{"formula": "Mn2AuGe2", "sg": "Pmma", "xc": "r²SCAN", "states at Fermi level with spin-orbit coupling [per eV per atom]": 0.37}
{"formula": "MgCu2SiS2Se2", "sg": "Fmm2", "xc": "GGA-PBEsol", "energy of formation [eV/atom]": -0.63}
{"formula": "ZrV6Sn4 intermetallic", "sg": "R-3m", "xc": "r²SCAN", "electrons per atom (filled shells, Sn 5p)": 3.1, "band centre from the Fermi level (filled shells, Sn 5p) [eV]": -3.37}
{"formula": "Sc2RuSi2 (scandium ruthenium silicide)", "sg": "C2/m", "xc": "r²SCAN", "colour CIELAB (L*)": 73, "colour CIELAB (a*)": 2, "colour CIELAB (b*)": 0.00, "colour CIELAB (C*)": 2}
{"formula": "Ca3MoO6 (calcium molybdenum oxide)", "sg": "C2/m", "xc": "r²SCAN", "elastic constant (C46) [GPa]": -2.7}
{"formula": "VPt3/4H-SiC(000-1) Schottky contact", "xc": "r2SCAN with HSE06 band edges", "remark": "this method failed its lab check", "electron barrier [eV]": 1.10, "hole barrier [eV]": 2.03}
{"formula": "C3H12GaN", "sg": "R3m", "xc": "r2SCAN+D3(BJ)", "volume [Å³/atom]": 9.0, "expt.": "volume 9.78 Å³/atom (150 K, diffraction)"}
{"formula": "HfZrTiPd4As4", "sg": "Pm", "xc": "HSE06 + SOC", "undoped Seebeck coefficient (best conducting, 300 K) [μV/K]": 8, "undoped Seebeck coefficient (best conducting, 600 K) [μV/K]": 16, "undoped Seebeck coefficient (best conducting, 900 K) [μV/K]": 25, "undoped Seebeck coefficient (second, 300 K) [μV/K]": 3, "undoped Seebeck coefficient (second, 600 K) [μV/K]": 0, "undoped Seebeck coefficient (second, 900 K) [μV/K]": 1}
{"formula": "ordered In0.25Al0.75P", "sg": "P-43m", "case": "magnesium incorporated on the indium sublattice (MgIn)", "xc": "DD-RSH-CAM", "emission width at 300 K (electron capture at charge 0) [eV]": 0.35}
{"formula": "Nd5O4(TeO3)2Cl3", "sg": "C2/m", "xc": "r²SCAN", "bulk over shear modulus": 2.15, "longitudinal sound speed [km/s]": 4.14, "transverse sound speed [km/s]": 2.22, "mean sound speed [km/s]": 2.48, "Debye temperature [K]": 279, "minimum lattice thermal conductivity [W/(m K)]": 0.68}
{"formula": "TiO2", "sg": "Fd-3m", "xc": "HSE", "theoretical band gap [eV]": 4.94, "expt.": "TiO2 (anatase, I41/amd): band gap 3.2 eV (bulk)"}
{"formula": "Cu2WS4/GaGeTe heterobilayer", "xc": "r2SCAN+rVV10 with HSE06 band edges", "remark": "this method failed a lab check: barrier for holes", "hole barrier from the lower sheet into the upper [eV]": 0.969}